Simulation summary

| Crystal | Space group | Case | Functional | Remark | Result | lab value |
|---|---|---|---|---|---|---|
| CrO8Se2Tl | P-3 | - | r2SCAN meta-GGA | - | magnetic moment 0.00 μB/atom | - |
| CuGaGe2Sr | I-4m2 | - | r2SCAN meta-GGA | - | field gradient Vzz (Sr) 1.53 ×10²¹ V/m²; field gradient's asymmetry (Sr) 0.00; quadrupole coupling size (Sr) 11.3 MHz; highest NQR line (Sr) 1.88 MHz; field gradient Vzz (Cu) -2.07 ×10²¹ V/m²; field gradient's asymmetry (Cu) 0.00 | - |
| InS (indium monosulfide) | R3m | (0001) face, S termination above In | r²SCAN+rVV10 | - | mean surface energy 0.13 J/m²; cleavage energy 16.4 meV/Å²; mean tensile surface stress averaged over directions 0.1 N/m | - |
| HgMgS2 | Cm | - | r2SCAN meta-GGA | - | mean on site force constant (Mg) 105 N/m; mean on site force constant (Hg) 71 N/m; mean on site force constant (S) 118 N/m | - |
| Co2N (dicobalt nitride) | Pnnm | +1.8% shear strain between [010] and [100] | HISS | doubtful: it relaxed to a cell whose proportions differ from the given one's by over 8% | lowest optical phonon at the zone centre (negative if imaginary) -784.1 cm⁻¹ | - |
| FeMgO4Sc | R3m | gap: HSE06, wavelength: 193, thickness: 500 | r²SCAN+U with independent particles and HSE06's gap, where absorption reaches 1 per μm | by direct transitions alone, 0.11 eV above the indirect gap | photon energy at which absorption reaches 1 per μm 3.05 eV | - |
| MoRuTi2 | Fm-3m | - | r2SCAN meta-GGA | - | density 8.114 g/cm³; mean distance to the nearest neighbour 2.690 Å; lattice constant a 6.211 Å; mean distance from the Ru site to its 8 nearest neighbours 2.690 Å | - |
| CsH3SSe | Cm | - | HSE06 hybrid DFT | - | calculated band gap 4.09 eV | - |
| VNi3 (112) on TbPO4 (110) | - | - | r²SCAN+rVV10 | this method failed a lab check: work of separation | work of separation 1.10 J/m² | - |
| As3CsMg2Zn2 | Pmmm | - | HSE06 hybrid DFT | - | calculated band gap 1.43 eV | - |
| Cd2SnO4 (cadmium stannate) | R-3 | - | r2SCAN meta-GGA | - | volume 15.3 Å³/atom | Cd2SnO4 (Pbam): volume = 12.51 Å³/atom (diffraction) |
| Na3ErSb2Te6 | C2/m | - | r²SCAN+rVV10 | 4f levels left out | energy above hull 3 meV/atom; density 5.56 g/cm³; formation energy with spin-orbit coupling -0.856 eV/atom | - |
| Hf2NTi | Cmmm | on the lattice of Hf2ZrN | HSE12s | - | calculated band gap 0.00 eV | - |
| TiZn2 on AlAs (001) | - | - | r2SCAN meta-GGA | - | interface energy 0.87 J/m² | - |
| AmF12Zr2 | C2/m | - | r2SCAN meta-GGA | - | other spins edge below the valence band top 0.83 eV; other spins edge above the conduction band bottom 1.86 eV | - |
| O12Ru2Y5 | C2/m | at 300 K | r2SCAN meta-GGA | - | frequency below which heat is carried in 100 nm grains (50%) 93 cm-1; frequency below which heat is carried in 100 nm grains (90%) 265 cm-1 | - |